Simulation summary

Within DFT (r2SCAN), Ti4N3 (R-3m) is found to have a magnetic moment per atom of 0.0 μB/atom. Within DFT (r2SCAN), cubic TiVWCr (F-43m) is found to have a magnetic moment per atom of 0.0 μB/atom. Within DFT (r2SCAN), rhombohedral YTaN (R-3m) is found to have a magnetic moment per atom of 0.0 μB/atom. Within r²SCAN+rVV10, triclinic Na<sub>4</sub>MgWO<sub>6</sub> (P-1) is found to have a magnetic moment per atom of 0.0 μB/atom. Within r²SCAN+U, monoclinic Ca<sub>2</sub>Mn<sub>3</sub>O<sub>8</sub> (C2/m) is found to have a magnetic moment per atom of 0.7 μB/atom. hexagonal Mn<sub>3</sub>Ge ((11-20) plane strained biaxially by +2.4%, remaining dimensions unchanged) was studied in r²SCAN+rVV10, where its magnetic moment per atom equals 2.7 μB/atom. As measured, unstrained Mn3Ge (D0_22, I4/mmm) has a saturation moment per atom of 0.23 μB (298 K, composition Mn3.4Ge). monoclinic BaSrCu<sub>2</sub>S<sub>3</sub> (P2<sub>1</sub>) was studied in hybrid DFT (HSE06), where its magnetic moment per atom equals 0.0 μB/atom. Within hybrid DFT (HSE06), hexagonal NiCo<sub>6</sub>Ge (P-6m2) is found to have a magnetic moment per atom of 1.5 μB/atom. åkermanite-type Ba<sub>2</sub>CoGe<sub>2</sub>O<sub>7</sub> was studied in r²SCAN+U, where its magnetic moment per atom equals 0.0 μB/atom. Experiment gives Ba2CoGe2O7 (P-421m) a saturation moment per atom of 0.2583 μB (in a saturating field, along c, 0.5 K, pulsed-field magnetization). Within DFT (r2SCAN), trigonal Sc<sub>6</sub>O (P-31m) is found to have a magnetic moment per atom of 0.0 μB/atom. Within DFT (PBEsol), tetragonal Co<sub>2</sub>NiAl (P4/mmm) is found to have a magnetic moment per atom of 0.7 μB/atom. rhombohedral Ca<sub>2</sub>Co<sub>3</sub>Ag (R-3m) was studied in hybrid DFT (HSE06), where its magnetic moment per atom equals 0.8 μB/atom. Within DFT (r2SCAN), cubic Y<sub>2</sub>AgGa (Fm-3m) is found to have a magnetic moment per atom of 0.0 μB/atom. triclinic CuMg<sub>2</sub>TeO<sub>6</sub> (P1) was studied in r²SCAN+U, where its magnetic moment per atom equals 0.0 μB/atom. triclinic Li<sub>2</sub>Mn<sub>2</sub>OF<sub>6</sub> (P-1) was studied in r²SCAN+U, where its magnetic moment per atom equals 0.7 μB/atom. LuCo3 (R-3m) was studied in hybrid DFT (HSE06), where its magnetic moment per atom equals 1.2 μB/atom. Within DFT (r2SCAN), Ba3V2O3S4 (P63) is found to have a magnetic moment per atom of 0.2 μB/atom. Within DFT (r2SCAN), monoclinic IrMoO<sub>6</sub> (P2<sub>1</sub>/c) is found to have a magnetic moment per atom of 0.0 μB/atom. Within DFT (r2SCAN), tetragonal NiIr<sub>3</sub> (I4/mmm) is found to have a magnetic moment per atom of 0.5 μB/atom. Ti4Al3 (I4/mmm) was studied in r²SCAN+rVV10, where its magnetic moment per atom equals 0.0 μB/atom. rhombohedral Mg<sub>2</sub>FePtO<sub>6</sub> (R3) was studied in r²SCAN+U, where its magnetic moment per atom equals 0.4 μB/atom. tetragonal K<sub>2</sub>BaRuO<sub>4</sub> (I-4m2) was studied in DFT (r2SCAN), where its magnetic moment per atom equals 0.2 μB/atom. Within DFT (r2SCAN), Y5ZrCu4 (P4/mmm) is found to have a magnetic moment per atom of 0.0 μB/atom. Within r²SCAN+rVV10, orthorhombic La<sub>5</sub>Ru<sub>2</sub>Te<sub>2</sub> (Cmce) is found to have a magnetic moment per atom of 0.0 μB/atom. Within hybrid DFT (HSE06), the (110) surface of Fe4Ir (I4/m) (9.1 Å film) is found to have a magnetic moment per atom of 2.6 μB/atom. orthorhombic LaEuZr<sub>2</sub>O<sub>7</sub> (Imma) was studied in DFT (r2SCAN), where its magnetic moment per atom equals 0.5 μB/atom. Within SCAN, MnTiO4 (I41md) is found to have a magnetic moment per atom of 0.0 μB/atom. Within PBEsol+U, wolframite-type nickel tungstate (at 8 gigapascals) is found to have a magnetic moment per atom of 0.3 μB/atom. orthorhombic HfGeSi (Cmcm) was studied in DFT (r2SCAN), where its magnetic moment per atom equals 0.0 μB/atom. Within DFT (r2SCAN), orthorhombic Sr<sub>3</sub>MgZn<sub>3</sub> (Imm2) is found to have a magnetic moment per atom of 0.0 μB/atom. monoclinic CdZnInSbTe<sub>2</sub> (Cm) was studied in r²SCAN+rVV10, where its magnetic moment per atom equals 0.0 μB/atom. The (100) surface of La3Cu2Sn2 (Immm) (10.9 Å film) was studied in r²SCAN+D3(BJ)-ATM, where its magnetic moment per atom equals 0.2 μB/atom.